According to r2SCAN meta-GGA, CaSiF6 (Fm-3m) has a mean atomic volume of 15 Å^3/atom.

At the r2SCAN meta-GGA level, YGaSeO6 (P312) shows a mean atomic volume of 11 Å^3/atom.

At the PW91 level, alpha-Sc (uniaxial [0001] strain of -4.5%) shows a mean atomic volume of 24 Å^3/atom. Measurements on unstrained Sc (P63/mmc) find a volume of 25.00 Å³/atom (diffraction).

According to PET-MAD-S 1.6 (machine-learned potential), BaMg<sub>2</sub>Sb<sub>2</sub> (P-3m1, #164) has a mean atomic volume of 33 Å^3/atom. In the lab, BaMg2Sb2 (P-3m1) shows a volume of 31.92 Å³/atom (diffraction).

According to r2SCAN meta-GGA, K<sub>3</sub>Bi<sub>2</sub>O<sub>2</sub>F<sub>5</sub> (P4/nmm, #129) has a mean atomic volume of 17 Å^3/atom.

At the EAM (force field) level, L12 PtFe3 (Pm-3m) shows a mean atomic volume of 12 Å^3/atom. In the lab, PtFe3 (Pm-3m) shows a volume of 12.97 Å³/atom (diffraction).

According to r2SCAN meta-GGA, ZrTiO4 (Pca21) has a mean atomic volume of 11 Å^3/atom.

At the PET-OMat-S (machine-learned potential) level, LaB5P (P4mm) shows a mean atomic volume of 12 Å^3/atom.